Calculated properties

orthorhombic Ag2GeSiTe4 (space group No. 42) / DFT-LDA / volume 28.4 Å³/atom
tetragonal Cu2CoAl3 (space group No. 123) / r2SCAN meta-GGA / volume 12.4 Å³/atom
Mn2ThO6 (space group P-31m) / r²SCAN+U / volume 11.8 Å³/atom
A15 V3Sb (space group No. 223) / r2SCAN meta-GGA / volume 14.7 Å³/atom; vs experimental value: volume = 15.07 Å³/atom (diffraction)
Na2ThBr6 (space group P-31m) / MACE-MPA-0+D3(BJ) (machine-learned potential) / volume 32.8 Å³/atom
orthorhombic Y2AgAl (space group No. 51) / r2SCAN meta-GGA / volume 23.7 Å³/atom
HfTa2Nb2 (space group C2/m) / DFT (PBEsol) / volume 18.3 Å³/atom
Ta3MnO8 (space group Cm) / DFT (PBEsol) (remark: not the ground state) / volume 13.3 Å³/atom
TaAu3Zn2 (space group P4/mmm) / HSE06 hybrid DFT / volume 16.4 Å³/atom
monoclinic Ba3SrZn4O8 (space group No. 6) / DFT (PBEsol) / volume 14.8 Å³/atom
orthorhombic YSc5Pd6 (space group No. 65) / r2SCAN meta-GGA / volume 18.5 Å³/atom
tetragonal WAl8 (space group No. 139) / r2SCAN meta-GGA / volume 15.6 Å³/atom
tetragonal Nb2Co (space group No. 140), -3% (110) biaxial strain / r2SCAN meta-GGA / volume 15.0 Å³/atom
cubic Pb3WO6 (space group No. 225), 6 GPa / r2SCAN meta-GGA / volume 15.2 Å³/atom
orthorhombic K2TlPO4 (space group No. 44), -1.5% (001) biaxial strain / r2SCAN meta-GGA / volume 16.8 Å³/atom
BaSrCdLaTe4 (space group P2/m) / DFT (PBEsol) / volume 34.6 Å³/atom
tetragonal CaAgPO4 (space group No. 82) / MACE-MPA-0 (machine-learned potential) / volume 17.3 Å³/atom
Sr2Mg2HfScPd4 (space group C222) / PET-OMat-S (machine-learned potential) / volume 23.4 Å³/atom
MgHgTeSe (space group Cm) / DFT-LDA / volume 29.1 Å³/atom
trigonal Mn6N (space group No. 162), -1.6% (0001) biaxial strain / TM / volume 9.6 Å³/atom
cubic LaMgAuZn (space group No. 216) / r2SCAN meta-GGA / volume 22.5 Å³/atom
TiV6Cr2 (space group C2/m) / r2SCAN meta-GGA / volume 13.3 Å³/atom
HfO2 (space group Pmn21) / r2SCAN meta-GGA / volume 11.1 Å³/atom; vs experimental value: HfO2 (P21/c): volume = 11.53 Å³/atom (diffraction)
tetragonal LaAg2GaSn (space group No. 129) / r2SCAN meta-GGA / volume 22.9 Å³/atom
tetragonal RbAgSe (space group No. 129) / r²SCAN+SOC / volume 28.3 Å³/atom
tetragonal Ba2PdC4 (space group No. 139) / r2SCAN meta-GGA / volume 22.4 Å³/atom
orthorhombic BaMg4Zn2 (space group No. 65) / r2SCAN meta-GGA / volume 25.0 Å³/atom
cubic CuIn4 (space group No. 221) / DFT-LDA / volume 25.1 Å³/atom
cubic RuPdSi2 (space group No. 225) / PBEsol+SOC / volume 13.1 Å³/atom
tetragonal InAuSn (space group No. 139) / r2SCAN meta-GGA / volume 23.3 Å³/atom
monoclinic LaNi3CuAl (space group No. 10) / r2SCAN meta-GGA / volume 15.1 Å³/atom
tetragonal LaPdAuAl2 (space group No. 129) / r2SCAN meta-GGA / volume 20.2 Å³/atom